{"formula": "Ti₂PdZn₃", "sg": "Fmmm, orthorhombic", "xc": "r2SCAN", "remark": "metallic, and in good metals electrons carry most of the heat", "B/G ratio": 2.69, "longitudinal sound velocity [km/s]": 4.95, "transverse acoustic velocity [km/s]": 2.47, "mean sound velocity v_m [km/s]": 2.77, "Debye characteristic temperature [K]": 336, "minimum lattice thermal conductivity κ_min [W/mK]": 0.91}
{"formula": "SrRhAl₉", "sg": "P6₃/mmc, hexagonal", "xc": "r2SCAN", "remark": "metallic, and in good metals electrons carry most of the heat", "B/G ratio": 2.41, "longitudinal sound velocity [km/s]": 5.90, "transverse acoustic velocity [km/s]": 3.05, "mean sound velocity v_m [km/s]": 3.42, "Debye characteristic temperature [K]": 385, "minimum lattice thermal conductivity κ_min [W/mK]": 0.96}
{"formula": "CaY₃Al₈", "sg": "R3m, rhombohedral", "xc": "r2SCAN", "remark": "metallic, and in good metals electrons carry most of the heat", "B/G ratio": 1.31, "longitudinal sound velocity [km/s]": 6.70, "transverse acoustic velocity [km/s]": 4.12, "mean sound velocity v_m [km/s]": 4.55, "Debye characteristic temperature [K]": 495, "minimum lattice thermal conductivity κ_min [W/mK]": 1.1}
{"formula": "LaRu₂Al₅", "sg": "Immm, orthorhombic", "xc": "r2SCAN", "remark": "metallic, and in good metals electrons carry most of the heat", "B/G ratio": 2.38, "longitudinal sound velocity [km/s]": 5.15, "transverse acoustic velocity [km/s]": 2.67, "mean sound velocity v_m [km/s]": 2.99, "Debye characteristic temperature [K]": 339, "minimum lattice thermal conductivity κ_min [W/mK]": 0.84}
{"formula": "CoMnV₄O₁₂", "sg": "P1, triclinic", "xc": "r2SCAN+U", "B/G ratio": 1.94, "longitudinal sound velocity [km/s]": 5.37, "transverse acoustic velocity [km/s]": 2.97, "mean sound velocity v_m [km/s]": 3.31, "Debye characteristic temperature [K]": 412, "minimum lattice thermal conductivity κ_min [W/mK]": 1.1}
{"formula": "CaYAu₂In₄", "sg": "Amm2, orthorhombic", "xc": "r2SCAN", "remark": "metallic, and in good metals electrons carry most of the heat", "B/G ratio": 1.92, "longitudinal sound velocity [km/s]": 3.81, "transverse acoustic velocity [km/s]": 2.11, "mean sound velocity v_m [km/s]": 2.35, "Debye characteristic temperature [K]": 246, "minimum lattice thermal conductivity κ_min [W/mK]": 0.55}
{"formula": "Fe₄Co₈GaSi₃", "sg": "R3̄m, rhombohedral", "xc": "r2SCAN", "remark": "metallic, and in good metals electrons carry most of the heat", "B/G ratio": 1.90, "longitudinal sound velocity [km/s]": 6.98, "transverse acoustic velocity [km/s]": 3.88, "mean sound velocity v_m [km/s]": 4.32, "Debye characteristic temperature [K]": 577, "minimum lattice thermal conductivity κ_min [W/mK]": 1.7}
{"formula": "C6H8O4Zn", "sg": "P2/c", "xc": "r2SCAN+rVV10", "B/G ratio": 3.09, "longitudinal sound velocity [km/s]": 3.97, "transverse acoustic velocity [km/s]": 1.89, "mean sound velocity v_m [km/s]": 2.13, "Debye characteristic temperature [K]": 304, "minimum lattice thermal conductivity κ_min [W/mK]": 0.99}
{"formula": "CH₄CsN₃", "sg": "Pnma, orthorhombic", "xc": "r2SCAN+rVV10", "B/G ratio": 2.36, "longitudinal sound velocity [km/s]": 3.70, "transverse acoustic velocity [km/s]": 1.93, "mean sound velocity v_m [km/s]": 2.16, "Debye characteristic temperature [K]": 290, "minimum lattice thermal conductivity κ_min [W/mK]": 0.86}
{"formula": "Sr8Sb5I", "sg": "I-4", "xc": "r2SCAN+rVV10", "B/G ratio": 1.56, "longitudinal sound velocity [km/s]": 3.61, "transverse acoustic velocity [km/s]": 2.13, "mean sound velocity v_m [km/s]": 2.36, "Debye characteristic temperature [K]": 213, "minimum lattice thermal conductivity κ_min [W/mK]": 0.40}
{"formula": "T′-Pr₂CuO₄", "xc": "r2SCAN", "B/G ratio": 2.19, "longitudinal sound velocity [km/s]": 5.82, "transverse acoustic velocity [km/s]": 3.10, "mean sound velocity v_m [km/s]": 3.46, "Debye characteristic temperature [K]": 427, "minimum lattice thermal conductivity κ_min [W/mK]": 1.1, "observed": "Debye temperature 361 K (single crystal, calorimetric, small-mass calorimetry)"}
{"formula": "AgAlTeS", "sg": "Cc, monoclinic", "xc": "r2SCAN+rVV10", "B/G ratio": 3.23, "longitudinal sound velocity [km/s]": 4.14, "transverse acoustic velocity [km/s]": 1.94, "mean sound velocity v_m [km/s]": 2.18, "Debye characteristic temperature [K]": 221, "minimum lattice thermal conductivity κ_min [W/mK]": 0.52}
{"formula": "Y₂CrAlC", "sg": "P4/mmm, tetragonal", "xc": "r2SCAN", "remark": "metallic, and in good metals electrons carry most of the heat", "B/G ratio": 1.37, "longitudinal sound velocity [km/s]": 6.33, "transverse acoustic velocity [km/s]": 3.85, "mean sound velocity v_m [km/s]": 4.25, "Debye characteristic temperature [K]": 470, "minimum lattice thermal conductivity κ_min [W/mK]": 1.1}
{"formula": "La₅Pb₃Se", "sg": "P6₃/mcm, hexagonal", "xc": "r2SCAN", "remark": "metallic, and in good metals electrons carry most of the heat", "B/G ratio": 1.73, "longitudinal sound velocity [km/s]": 3.48, "transverse acoustic velocity [km/s]": 1.99, "mean sound velocity v_m [km/s]": 2.21, "Debye characteristic temperature [K]": 205, "minimum lattice thermal conductivity κ_min [W/mK]": 0.40}
{"formula": "HfMn₆Sn₆", "sg": "P6/mmm, hexagonal", "xc": "r2SCAN", "remark": "metallic, and in good metals electrons carry most of the heat", "B/G ratio": 1.29, "longitudinal sound velocity [km/s]": 4.01, "transverse acoustic velocity [km/s]": 2.48, "mean sound velocity v_m [km/s]": 2.73, "Debye characteristic temperature [K]": 306, "minimum lattice thermal conductivity κ_min [W/mK]": 0.71}
{"formula": "Na3LiZr2Se6", "sg": "C2/m", "xc": "r2SCAN", "B/G ratio": 1.53, "longitudinal sound velocity [km/s]": 4.18, "transverse acoustic velocity [km/s]": 2.47, "mean sound velocity v_m [km/s]": 2.74, "Debye characteristic temperature [K]": 286, "minimum lattice thermal conductivity κ_min [W/mK]": 0.62}
{"formula": "K₃ScV₂O₈", "sg": "P3̄m1, trigonal", "xc": "r2SCAN", "B/G ratio": 1.67, "longitudinal sound velocity [km/s]": 5.76, "transverse acoustic velocity [km/s]": 3.32, "mean sound velocity v_m [km/s]": 3.69, "Debye characteristic temperature [K]": 443, "minimum lattice thermal conductivity κ_min [W/mK]": 1.1}
{"formula": "CaGa₂Ge₂", "sg": "P3̄m1, trigonal", "xc": "r2SCAN", "remark": "metallic, and in good metals electrons carry most of the heat", "B/G ratio": 4.01, "longitudinal sound velocity [km/s]": 3.93, "transverse acoustic velocity [km/s]": 1.70, "mean sound velocity v_m [km/s]": 1.92, "Debye characteristic temperature [K]": 205, "minimum lattice thermal conductivity κ_min [W/mK]": 0.53}
{"formula": "Sr₃YAg₄", "sg": "P4/mmm, tetragonal", "xc": "r2SCAN", "remark": "metallic, and in good metals electrons carry most of the heat", "B/G ratio": 2.21, "longitudinal sound velocity [km/s]": 3.22, "transverse acoustic velocity [km/s]": 1.71, "mean sound velocity v_m [km/s]": 1.91, "Debye characteristic temperature [K]": 187, "minimum lattice thermal conductivity κ_min [W/mK]": 0.40}
{"formula": "Ba₃Pd₂O₇", "sg": "I4/mmm, tetragonal", "xc": "r2SCAN", "remark": "metallic, and in good metals electrons carry most of the heat", "B/G ratio": 2.03, "longitudinal sound velocity [km/s]": 5.28, "transverse acoustic velocity [km/s]": 2.88, "mean sound velocity v_m [km/s]": 3.21, "Debye characteristic temperature [K]": 391, "minimum lattice thermal conductivity κ_min [W/mK]": 1.0}
{"formula": "MnPt12In3", "sg": "P4/mmm", "xc": "r2SCAN", "remark": "metallic, and in good metals electrons carry most of the heat", "B/G ratio": 3.31, "longitudinal sound velocity [km/s]": 4.15, "transverse acoustic velocity [km/s]": 1.93, "mean sound velocity v_m [km/s]": 2.17, "Debye characteristic temperature [K]": 257, "minimum lattice thermal conductivity κ_min [W/mK]": 0.71}
{"formula": "MgTa₂N₃", "sg": "P6₃/mcm, hexagonal", "xc": "r2SCAN", "B/G ratio": 1.34, "longitudinal sound velocity [km/s]": 7.13, "transverse acoustic velocity [km/s]": 4.36, "mean sound velocity v_m [km/s]": 4.81, "Debye characteristic temperature [K]": 660, "minimum lattice thermal conductivity κ_min [W/mK]": 1.9}
{"formula": "MnIrSi", "sg": "Pnma, orthorhombic", "xc": "r2SCAN", "remark": "metallic, and in good metals electrons carry most of the heat", "B/G ratio": 1.96, "longitudinal sound velocity [km/s]": 5.32, "transverse acoustic velocity [km/s]": 2.93, "mean sound velocity v_m [km/s]": 3.27, "Debye characteristic temperature [K]": 401, "minimum lattice thermal conductivity κ_min [W/mK]": 1.1}
{"formula": "fluorite-type MnF₂", "xc": "r2SCAN+U", "B/G ratio": 3.11, "longitudinal sound velocity [km/s]": 6.10, "transverse acoustic velocity [km/s]": 2.89, "mean sound velocity v_m [km/s]": 3.25, "Debye characteristic temperature [K]": 429, "minimum lattice thermal conductivity κ_min [W/mK]": 1.3, "observed": "MnF2 (rutile type, P42/mnm): Debye temperature 367 K (derived from elastic constants); MnF2 (rutile, P42/mnm): longitudinal speed of sound 5.742 km/s (293 K, Hill average of single-crystal constants, pulse ultrasonic), transverse speed of sound 2.841 km/s (300 K, Hill average of single-crystal constants, pulse ultrasonic)"}
{"formula": "KEuMo₂O₈", "sg": "P1̄, triclinic", "xc": "r2SCAN", "B/G ratio": 1.86, "longitudinal sound velocity [km/s]": 4.28, "transverse acoustic velocity [km/s]": 2.39, "mean sound velocity v_m [km/s]": 2.66, "Debye characteristic temperature [K]": 325, "minimum lattice thermal conductivity κ_min [W/mK]": 0.85}
{"formula": "LaFeGa6", "sg": "P4/mmm", "xc": "r2SCAN", "remark": "metallic, and in good metals electrons carry most of the heat", "B/G ratio": 2.82, "longitudinal sound velocity [km/s]": 4.23, "transverse acoustic velocity [km/s]": 2.07, "mean sound velocity v_m [km/s]": 2.33, "Debye characteristic temperature [K]": 262, "minimum lattice thermal conductivity κ_min [W/mK]": 0.67}
{"formula": "YbHg3", "sg": "P63/mmc", "xc": "r2SCAN", "remark": "metallic, and in good metals electrons carry most of the heat", "B/G ratio": 3.91, "longitudinal sound velocity [km/s]": 2.24, "transverse acoustic velocity [km/s]": 0.98, "mean sound velocity v_m [km/s]": 1.11, "Debye characteristic temperature [K]": 114, "minimum lattice thermal conductivity κ_min [W/mK]": 0.28}
{"formula": "NiSi4P4", "sg": "P1", "xc": "r2SCAN", "B/G ratio": 1.44, "longitudinal sound velocity [km/s]": 7.66, "transverse acoustic velocity [km/s]": 4.60, "mean sound velocity v_m [km/s]": 5.09, "Debye characteristic temperature [K]": 590, "minimum lattice thermal conductivity κ_min [W/mK]": 1.4}
{"formula": "ordered TlTe₀.₅S₁.₅", "sg": "Pnma, orthorhombic", "xc": "r2SCAN+rVV10", "B/G ratio": 2.52, "longitudinal sound velocity [km/s]": 2.37, "transverse acoustic velocity [km/s]": 1.21, "mean sound velocity v_m [km/s]": 1.35, "Debye characteristic temperature [K]": 134, "minimum lattice thermal conductivity κ_min [W/mK]": 0.29}
{"formula": "VMnRh₂", "sg": "P4/mmm, tetragonal", "xc": "r2SCAN", "remark": "metallic, and in good metals electrons carry most of the heat", "B/G ratio": 2.37, "longitudinal sound velocity [km/s]": 5.40, "transverse acoustic velocity [km/s]": 2.81, "mean sound velocity v_m [km/s]": 3.14, "Debye characteristic temperature [K]": 392, "minimum lattice thermal conductivity κ_min [W/mK]": 1.1}
{"formula": "ZrPt5Al", "sg": "P4/mmm", "xc": "r2SCAN", "remark": "metallic, and in good metals electrons carry most of the heat", "B/G ratio": 2.28, "longitudinal sound velocity [km/s]": 4.58, "transverse acoustic velocity [km/s]": 2.41, "mean sound velocity v_m [km/s]": 2.70, "Debye characteristic temperature [K]": 317, "minimum lattice thermal conductivity κ_min [W/mK]": 0.82}
{"formula": "Bi₃ZrNbO₉", "sg": "P2₁, monoclinic", "xc": "r2SCAN", "B/G ratio": 1.31, "longitudinal sound velocity [km/s]": 4.18, "transverse acoustic velocity [km/s]": 2.57, "mean sound velocity v_m [km/s]": 2.84, "Debye characteristic temperature [K]": 348, "minimum lattice thermal conductivity κ_min [W/mK]": 0.88}